LDA predicts that D022 NbAl$_3$ (space group I4/mmm) (ε_[100] = -1.5%, uniaxial) has a mean atomic volume of 15 Å^3/atom. LAK gives BaPd(IO3)4 (space group P1) a mean atomic volume of 17 Å^3/atom. When it is measured, the volume is 16.60 Å³/atom (293 K, diffraction).